{"formula": "At₆Fr₂Te", "sg": "P3̄m1", "xc": "HSE06", "calculated band-gap energy [eV]": 1.3}
{"formula": "Ce₂O₈SiSn", "sg": "I4̄m2", "case": "ε_biax = +1% in the (110) plane", "xc": "PBE0", "calculated band-gap energy [eV]": 3.6}
{"formula": "platinum", "case": "+4.5% uniaxial strain parallel to [110]", "xc": "LDA", "calculated band-gap energy [eV]": 0.0, "measured": "unstrained Pt (Fm-3m): band gap = 0 eV (a metal, no gap)"}
{"formula": "CaInKSb₂", "sg": "I4̄m2", "xc": "HSEsol", "calculated band-gap energy [eV]": 0.4}
{"formula": "beta-trilithium antimonide", "xc": "r²SCAN", "calculated band-gap energy [eV]": 1.1, "measured": "band gap = 1.25 eV (β)"}
{"formula": "Br₆Rb₂Th", "sg": "P2₁/c", "xc": "r2SCAN+rVV10", "calculated band-gap energy [eV]": 4.6}
{"formula": "PbZn(BO3)Br", "sg": "P3", "xc": "HSE06", "calculated band-gap energy [eV]": 4.9}
{"formula": "GaLu₃O₆", "sg": "Cmc2₁", "xc": "DD-RSH-CAM with spin-orbit coupling", "calculated band-gap energy [eV]": 6.5}
{"formula": "molybdenum(IV) selenide", "case": "two-dimensional crystal, two monolayers in the same orientation, selenium above molybdenum", "xc": "LDA", "calculated band-gap energy [eV]": 1.1}
{"formula": "GeK₂Te₃", "sg": "P1̄", "xc": "G0W0 with spin-orbit coupling", "calculated band-gap energy [eV]": 1.8}
{"formula": "Al₂AsSb", "sg": "R3m", "case": "ε_biax = +1.6% in the (101̄0) plane", "xc": "HSE06@PBE", "calculated band-gap energy [eV]": 0.8}
{"formula": "CsTlC4O4", "sg": "Cm", "xc": "DD-r2SCANH with spin-orbit coupling", "calculated band-gap energy [eV]": 4.8}
{"formula": "Ba₂BiH", "sg": "Pnma", "xc": "r2SCAN+rVV10", "calculated band-gap energy [eV]": 1.3}
{"formula": "Li2F", "sg": "P-3m1", "xc": "PBEsol", "calculated band-gap energy [eV]": 0.0}
{"formula": "K₂Na₂O₅W", "sg": "C2/m", "xc": "r2SCAN+rVV10", "calculated band-gap energy [eV]": 4.0}
{"formula": "K2Li4Te3", "sg": "P4/nmm", "xc": "DD-r2SCANH with spin-orbit coupling", "calculated band-gap energy [eV]": 3.9}
{"formula": "KNaS₄Sb₂", "sg": "P1̄", "xc": "G0W0 with spin-orbit coupling", "calculated band-gap energy [eV]": 2.2}
{"formula": "Br₄Cl₂Mg₃", "sg": "Imma", "xc": "HSE06", "calculated band-gap energy [eV]": 5.8}
{"formula": "BaCd2As2", "sg": "C2/m", "xc": "PBE", "calculated band-gap energy [eV]": 0.2, "measured": "BaCd2As2 (CaAl2Si2-type trigonal, P-3m1): band gap = 0.4 eV (ceramic, four-probe electrical resistivity versus temperature)"}
{"formula": "AlCsI₂Se", "sg": "Immm", "xc": "HSE06", "calculated band-gap energy [eV]": 3.9}
{"formula": "tetragonal zinc(II) fluoride", "case": "6 GPa", "xc": "HSE06@PBE", "calculated band-gap energy [eV]": 6.2, "measured": "ZnF2 (P42/mnm) at ambient pressure: band gap = 7.0 eV"}
{"formula": "Lu₄O₁₁Ta₂", "sg": "Cm", "xc": "r²SCAN", "calculated band-gap energy [eV]": 4.2}
{"formula": "KNa4Cl5", "sg": "I4/m", "xc": "HSE06", "calculated band-gap energy [eV]": 6.5}
{"formula": "GeMoSi", "sg": "I4mm", "xc": "r²SCAN", "calculated band-gap energy [eV]": 0.0}
{"formula": "SbSeI", "sg": "Pnma", "xc": "HSE06", "calculated band-gap energy [eV]": 2.0, "measured": "band gap = 1.61 eV (SbSI type)"}
{"formula": "Cs₂K₄PSb", "sg": "P4/mmm", "xc": "r2SCAN+rVV10", "calculated band-gap energy [eV]": 1.7}
{"formula": "PbSe2", "sg": "I4/mcm", "xc": "HSE06", "calculated band-gap energy [eV]": 0.1}
{"formula": "CdZnCl4", "sg": "I-4", "xc": "r²SCAN", "calculated band-gap energy [eV]": 4.1}
{"formula": "CdCsSb", "sg": "P6̄m2", "xc": "HSE06 with spin-orbit coupling", "calculated band-gap energy [eV]": 0.5}
{"formula": "Cu₂P₂Th", "sg": "P3̄m1", "xc": "HSE06", "calculated band-gap energy [eV]": 0.3}
{"formula": "BiCdO₃", "sg": "R3", "xc": "HSE06", "calculated band-gap energy [eV]": 1.6}
{"formula": "As₂MoTe₂", "sg": "P3m1", "xc": "HSE06", "calculated band-gap energy [eV]": 1.0}